Q: What does r2SCAN give for Ca₃NiAl₃Si₂ in P-62m, no. 189?
A: The elastic constant (C11) is 134 GPa, the elastic constant (C12) is 35.6 GPa, the elastic constant (C13) is 44.2 GPa, the elastic constant (C33) is 142 GPa and the elastic constant (C44) is 72.0 GPa.

Task: estimate the r2SCAN + SOC result for K(NH₃)OH in C2/m, no. 12.
Answer: valence spin splitting 0.00 meV, valence spin splitting coefficient α 0.00 eV Å, conduction spin splitting 0.00 meV and conduction spin splitting coefficient α 0.00 eV Å

Q: What does r2SCAN give for Eu₂P₃O₁₀ in Cm, no. 8?
A: The log moment slope with log volume is 0.01 and the hydrostatic bulk modulus is 81.1 GPa.

Task: estimate the r2SCAN result for Rb2Ga2SeTe3 in C2.
Answer: lowest optical phonon at the zone centre (negative if imaginary) 31.91 cm⁻¹, mean electronic relative permittivity 5.754 and long-wavelength refractive index (mean over directions) 2.399

Q: What does r2SCAN give for Pd₇Sb₃ in C2/m, no. 12?
A: The mean Bader basin volume (Pd) is 16.8 Å³ and the mean Bader basin volume (Sb) is 17.7 Å³.

Q: What does r2SCAN+rVV10 give for Tl₂ZrCl₅F in I4mm, no. 107?
A: The mean Bader basin volume (Tl) is 30.8 Å³, the mean Bader basin volume (Zr) is 11.1 Å³, the mean Bader basin volume (Cl) is 28.8 Å³ and the mean Bader basin volume (F) is 18.1 Å³.

Q: What does r2SCAN give for a (110)-oriented film of ZrAuGa (~13 Å thick, outermost Ga replaced by In)?
A: The calculated band gap is 0.00 eV.

Task: estimate the MACE-MPA-0+D3(BJ) (machine-learned potential) result for GaSb in P4₂/mnm, no. 136 (remark: without LO-TO splitting).
Answer: top optical phonon 221 cm-1
Experiment gives GaSb (F-43m) a highest zone-centre phonon of 226 cm⁻¹ (by Raman scattering, on a bulk sample).

Q: What does r2SCAN+rVV10 give for CsAgPSe₃ in P2₁/c, no. 14?
A: The shear modulus is 8 GPa and the Young's modulus is 21 GPa.

Task: estimate the r2SCAN+rVV10 result for Mo₂Te₃Se in Pm, no. 6.
Answer: calculated band gap 0.00 eV

Q: What does r2SCAN give for RuZn₈ in I4/mmm, no. 139?
A: The field gradient Vzz (Ru) is 6.01 ×10²¹ V/m², the field gradient's asymmetry (Ru) is 0.00, the quadrupole coupling size (Ru) is 66.9 MHz and the highest NQR line (Ru) is 20.1 MHz.

Q: What does r2SCAN give for a (100) slab of MnAl in Pmma, no. 51 (MnAl termination above MnAl)?
A: The tensile surface stress averaged over directions is 0.5 N/m.

Task: estimate the r2SCAN+D3(BJ) result for Na2ZnBr4 in Cmmm (remark: doubtful: it includes the strain energy of another functional's geometry).
Answer: energy of formation -1.60 eV/atom

Q: What does r2SCAN+rVV10 and r2SCAN give for 3R-MoS₂ (remark: signs depend on the cell's orientation)?
A: The piezoelectric stress coefficient (e15) is 0.03 C/m², the piezoelectric stress coefficient (e22) is -0.53 C/m², the piezoelectric stress coefficient (e31) is 0.01 C/m² and the piezoelectric stress coefficient (e33) is 0.09 C/m².

Task: estimate the r2SCAN result for HfZr₂NiPd₃As₄ in Pm, no. 6.
Answer: mean Bader charge (Hf) 1.76 e, mean Bader charge (Zr) 1.65 e, mean Bader charge (Ni) -0.13 e, mean Bader charge (Pd) -0.51 e and mean Bader charge (As) -0.85 e

Q: What does r2SCAN give for MgNi2As2 in C2/m?
A: The mean interband ε2 from 800 to 2500 nm is 24.

Task: estimate the r2SCAN result for CrMnNi₂ in I-4m2, no. 119.
Answer: states at the Fermi level 1.06 per eV per atom

Task: estimate the HSE06 + SOC result for conduction-band electrons in LaCO in C2/m, no. 12.
Answer: highest power factor over relaxation time (300 K) 13 ×10¹⁰ W/(m K² s), highest power factor over relaxation time (600 K) 28 ×10¹⁰ W/(m K² s) and highest power factor over relaxation time (900 K) 44 ×10¹⁰ W/(m K² s)

Q: What does vdW-DF3-opt1 give for Cs2GeAs2 in Ibam?
A: The calculated widest gap near the Fermi level is 0.770 eV and the calculated gap between filled and empty levels is 0.770 eV.

Q: What does r2SCAN give for Pd₂PtAgB in P4/mmm, no. 123?
A: The field gradient Vzz (Ag) is 1.68 ×10²¹ V/m² and the field gradient's asymmetry (Ag) is 0.00.

Task: estimate the r2SCAN result for TaCuZn2 in P4/mmm.
Answer: volume 14.1 Å³/atom

Task: estimate the r2SCAN+rVV10 result for C₈H₁₂N₄ in P-1, no. 2.
Answer: calculated band gap 3.35 eV

Q: What does r2SCAN give for a dilute Si solute in MnCu7 in Fm-3m (remark: it replaces Mn)?
A: The heat of solution at saturation is 0.09 eV and the change of volume is -3.1 Å³ per solute atom.

Task: estimate the a learned potential, harmonic, on a structure that the potential relaxed and DFT didn't result for Ba2LaAl2TiB2O11F in Amm2.
Answer: lowest optical phonon at Γ (negative if imaginary) by a learned potential -51 cm⁻¹, highest phonon at Γ without the LO shift by a learned potential 1454 cm⁻¹, lowest phonon among the waves that double the cell (negative if imaginary) by a learned potential -123 cm⁻¹, most imaginary phonon (negative, or 0 if there is none) by a learned potential -123 cm⁻¹ and top of the phonon spectrum by a learned potential 1468 cm⁻¹